Simulation summary

| Crystal | Symmetry | System | Method | Remark | Result | experiment |
|---|---|---|---|---|---|---|
| orthorhombic Cr₂SeSCl₂ | Pmm2 | - | r2SCAN+rVV10 | - | magnetic Curie temperature 154 K; mean-field estimate of the ordering temperature 311 K; Curie–Weiss θ 311 K; magnon bandwidth 77 meV | - |
| V4Cr3Ga | P4/mmm | - | r²SCAN | - | net spin moment 0.03 μ_B/atom | - |
| monoclinic ZrO2 | P21/c | C on O's site next to Nb on Zr's site | HSE06 | the host may rearrange around C_O–Nb_Zr(+5); C_O–Nb_Zr(+5) may not be converged | (5+/3+) CTL above the VBM 2.34 eV; (5+/3+) CTL below the CBM 2.86 eV | - |
| rock-salt MgO | - | temperature: 300, grain: 20 | r²SCAN | - | lattice thermal conductivity along [001] at room temperature obtained by solving the BTE with r2SCAN force constants 57.99 W/(m·K) | thermal conductivity 53 W/(m K) (300 K, time-domain thermoreflectance) |
| tetragonal neodymium palladium oxide (NdPd₂O₄) | I4₁/a | - | r²SCAN | - | lightness (L*) 52; CIE 1976 a* coordinate -3; CIELAB yellow-blue coordinate b* -13; CIELAB chroma C* 13 | - |
| tetragonal Ti₂Tc₂NiPdAl₂ | P4̄m2 | m/n superlattice, m = 2, n = 2 | r²SCAN | - | calculated energy band gap 0.00 eV | - |
| tetragonal Pt-Ni-Pd compound Pt₅NiPd₄ | P4/mmm | at the lattice parameters of Pt₅NiCu₄ | PBEsol | - | optical reflectance for 589 nm light 78.85 %; refractive index n (λ = 589 nm) 1.918; absorption index k at 589 nm 5.269; refractive index n (λ = 193 nm) 1.089; absorption index k at 193 nm 1.481 | - |
| K3Cr3TaSe8 | R-3m | - | r2SCAN+rVV10 | - | absolute local spin moment on Cr including SOC 3.04 Bohr magnetons; absolute local spin moment on Ta including SOC 0.50 Bohr magnetons; total m_s (with SOC) 9.97 μB per formula unit | - |
| orthorhombic molybdenum manganese boride (Mo₃MnB₄) | Pmm2 | - | r²SCAN | - | ρλ along the worst axis 17.1 ×10⁻¹⁶ Ω m²; spin polarization P of the electric current -14 % | - |
| CaIr2SiGe | I4mm | - | SCAN | - | electronic DOS in a window of about ±0.4 eV centered on the Fermi energy 0.278 states/eV per atom | - |
| TiN(001) contact to Si(001) with arsenic substituted for silicon at the interface | - | areal density 1.35 × 10¹⁴ cm⁻² | r²SCAN | an idealized interface; this method failed its lab check | Φ_Bn 0.30 eV; SBH for holes 0.48 eV | - |
| L21 Ni₂TiGa | - | - | vdW-DF3-opt2 | - | net spin moment 0.00 μ_B/atom | - |
| tetragonal sodium lanthanum titanium oxide (NaLaTiO₄) | P4/nmm | (100) slab, 9.4 Å slab | mBEEF | - | CBM depth below vacuum 2.19 eV | - |
| monoclinic ordered CaSe₀.₂₅S₀.₇₅ | P2/c | - | r²SCAN | - | K_0 59 GPa | - |
| HgCdPo2 | R3m | - | r2SCAN+rVV10 | - | lightness (L*) 67; CIE 1976 a* coordinate 1; CIELAB yellow-blue coordinate b* 7; CIELAB chroma C* 7 | - |
| Ca2Cu2PAs | P-6m2 | -1.6% uniaxial strain along [1-100] | PBEsol | - | average volume per atom 18.4 A^3/atom | - |